First-principles data

Q: What does r2SCAN+rVV10 give for orthorhombic BaSn2S4 (No. 62)?
A: The nearest neighbours (Sn–S) is 2.38 Å and the nearest neighbours (Ba–S) is 3.11 Å.

Task: estimate the DFT-r2SCAN result for tetragonal Ti3Ir2Ga (No. 123).
Answer: volume 15.4 Å³ per atom

Q: What does DFT-r2SCAN give for tetragonal Ta6CrRu (No. 139)?
A: The width of hyperbolic range is 0.00 eV and the mean interband ε2 from 800 to 2500 nm is 37.

Q: What does DFT-r2SCAN give for orthorhombic Nb3W2Mo3 (No. 71)?
A: The plasma frequency is 7.34 eV, the rms Fermi velocity is 8.41 ×10⁵ m/s, the resistivity times mean free path is 8.09 ×10⁻¹⁶ Ω m², the lowest plasma frequency is 6.77 eV, the highest plasma frequency is 7.66 eV and the resistivity times mean free path along best axis is 7.53 ×10⁻¹⁶ Ω m².

In experiments on Fe4O5 (Cmcm), the volume is 9.94 Å³/atom (diffraction).
Q: What does vdW-DF3-opt2 give for orthorhombic Fe4O5 (No. 63)?
A: The volume is 9.6 Å³ per atom.

Task: estimate the DFT-HSE06 result for a tin–lithium defect pair (Sn_In–Li_Zn) in monoclinic InGaZnO4 (IGZO) (No. 10) (ordered alloy).
Answer: binding energy (positive if they attract) (Fermi level at the valence band's top) -0.14 eV, binding energy (positive if they attract) (Fermi level at mid-gap) 0.35 eV, binding energy (positive if they attract) (Fermi level at the conduction band's bottom) 0.35 eV and binding energy (positive if they attract) (between neutral defects) 2.74 eV

Q: What does DFT-r2SCAN give for monoclinic Li2Sn(OH)6 (lithium hexahydroxostannate) (No. 14) (remark: without LO-TO splitting)?
A: The highest zone-center phonon is 3627 cm⁻¹.

Task: estimate the DFT-r2SCAN result for Fe2Co5 (R-3m).
Answer: elastic constant (C11) 372 GPa, elastic constant (C12) 130 GPa, elastic constant (C13) 102 GPa, elastic constant (C33) 405 GPa, elastic constant (C44) 92.5 GPa and elastic constant (C14) 37.5 GPa

Q: What does DFT-r2SCAN give for tetragonal La2MgRh4Bi3 (No. 115)?
A: The states at the Fermi level per eV per atom of its element (La 5d) is 0.68, the states at the Fermi level per eV per atom of its element (La 4f) is 0.084, the states at the Fermi level per eV per atom of its element (Rh 4d) is 0.54, the states at the Fermi level per eV per atom of its element (Bi 6s) is 0.023 and the states at the Fermi level per eV per atom of its element (Bi 6p) is 0.30.

Q: What does r2SCAN + SOC give for tetragonal Ac2CoFeO6 (No. 123)?
A: The magnetic anisotropy constant is 0.046 MJ/m³ and the magnetic anisotropy energy is 0.035 meV per magnetic atom.

Q: What does DFT-PBEsol give for Cd2HfSnO6 (R3) (+3% biaxial strain in the (0001) plane)?
A: The lowest optical phonon at the zone centre (negative if imaginary) is 66.23 cm⁻¹, the mean electronic relative permittivity is 5.229, the long-wavelength refractive index (mean over directions) is 2.287 and the birefringence (extraordinary less ordinary index) is -0.104.

Q: What does r2SCAN + SOC give for electron transport in monoclinic Ba2GeSe2S2 (No. 11)?
A: The Seebeck coefficient at 300 K (doping 1e+18 per cm³) is -455 μV/K, the Seebeck coefficient at 300 K (doping 1e+19 per cm³) is -263 μV/K, the Seebeck coefficient at 300 K (doping 1e+20 per cm³) is -112 μV/K and the Seebeck coefficient at 300 K (doping 1e+21 per cm³) is -35 μV/K.

Q: What does r2SCAN+rVV10 give for monoclinic Ta2WO7 (No. 14)?
A: The density is 9.31 g/cm³, the energy above competing phases is 15 meV/atom, the cohesive energy is 7.32 eV/atom and the states at Fermi level is 0.06 per eV per atom.

Task: estimate the r2SCAN+rVV10 result for monoclinic CsHgScI6 (No. 5).
Answer: energy above hull 78 meV/atom, cohesive energy 2.70 eV/atom, density 4.57 g/cm³ and formation energy with spin-orbit coupling -1.081 eV/atom

Task: estimate the r2SCAN+rVV10 result for monoclinic USn2S5 (No. 15).
Answer: nearest neighbours (U–S) 2.54 Å and nearest neighbours (Sn–S) 2.65 Å

Task: estimate the DFT-r2SCAN result for the (110) surface plane of tetragonal Nb5Pt4Cu (No. 123) (d_slab = 3.9 Å).
Answer: mean distance to the nearest neighbour 2.651 Å, distance between the film's outermost nuclei 1.871 Å and shortest distance between two atoms 2.416 Å

Q: What does MACE-MPA-0 (machine-learned potential) give for orthorhombic Cu2CoI4 (No. 42)?
A: The volume is 31.8 Å³ per atom.

Task: estimate the DFT-PBEsol result for tetragonal Ba2CuN2 (No. 139).
Answer: resistivity from phonons at 300 K (in the basal plane) 28.96 μΩ cm, resistivity from phonons at 300 K (along c) 3962 μΩ cm, electron-phonon coupling constant λ 0.315 and electrons' mean free path at 300 K 4.822 nm

Q: What does DFT-r2SCAN give for NaYGe2O6 (C2/c)?
A: The distance to the next valence band is 0.00 eV.

Q: What does DFT-r2SCAN give for tetragonal BiAl2S4 (No. 126)?
A: The volume is 24.8 Å³ per atom.

Q: What does r2SCAN + SOC give for Zr2TiNb (P4/mmm)?
A: The orbital moments (spins along a, Nb) is -0.030 μB.

Q: What does r2SCAN+U give for CrSnVO6 (P42nm) (at 300 K)?
A: The lattice thermal conductivity (a) is 8.1 W/(m K), the lattice thermal conductivity (b) is 8.1 W/(m K) and the lattice thermal conductivity (c) is 8.3 W/(m K).

Q: What does DFT-r2SCAN give for rhombohedral CaZrN2 (No. 166) (at 4 GPa)?
A: The lowest optical phonon at the zone centre (negative if imaginary) is 147.2 cm⁻¹.

Q: What does HSE06 + SOC give for electron transport in orthorhombic Zn2BeO3 (No. 44)?
A: The Seebeck coefficient at 600 K (doping 1e+18 per cm³) is -443 μV/K, the Seebeck coefficient at 600 K (doping 1e+19 per cm³) is -250 μV/K and the Seebeck coefficient at 600 K (doping 1e+20 per cm³) is -91 μV/K.

Task: estimate the r2SCAN+rVV10 result for Ag5Br4F2 (C2/m).
Answer: mean Bader charge (Ag) 0.61 e, mean Bader charge (Br) -0.41 e and mean Bader charge (F) -0.71 e

Q: What does DFT-r2SCAN give for tetragonal TaVCu6Zn4 (No. 139) (at 20 GPa)?
A: The lowest optical phonon at the zone centre (negative if imaginary) is 105.0 cm⁻¹.

Task: estimate the DFT-r2SCAN result for P2SI4 (Fdd2).
Answer: magnetic moment 0.00 μB per atom

Task: estimate the DFT-r2SCAN result for monoclinic Cu3Au7 (No. 12).
Answer: absorption of a small sphere in water (400 to 700 nm) 30 μm²/μm³ and absorption of a small sphere in water (700 to 1350 nm) 1.3 μm²/μm³

Task: estimate the DFT-r2SCAN result for tetragonal BaRhZnGa2 (No. 123).
Answer: permittivity at 633 nm (ε1) 11 and permittivity at 633 nm (ε2) 18

Task: estimate the DFT-r2SCAN result for tetragonal Ti4FeCo3 (No. 123).
Answer: elastic constant (C11) 273 GPa, elastic constant (C12) 97.7 GPa, elastic constant (C13) 90.2 GPa, elastic constant (C33) 280 GPa, elastic constant (C44) 86.7 GPa and elastic constant (C66) 95.3 GPa

Task: estimate the r2SCAN+rVV10 result for a neutral selenium vacancy (V_Se) in orthorhombic Cd2ZnSe2S (No. 36) (Se-rich chemical potentials).
Answer: formation energy 2.91 eV

Q: What does DFT-r2SCAN give for the (20-1) surface plane of monoclinic Cu2IrO5 (No. 15) (terminated by 0.5 O (out of 2 O), with O and O beneath)?
A: The work function is 6.32 eV.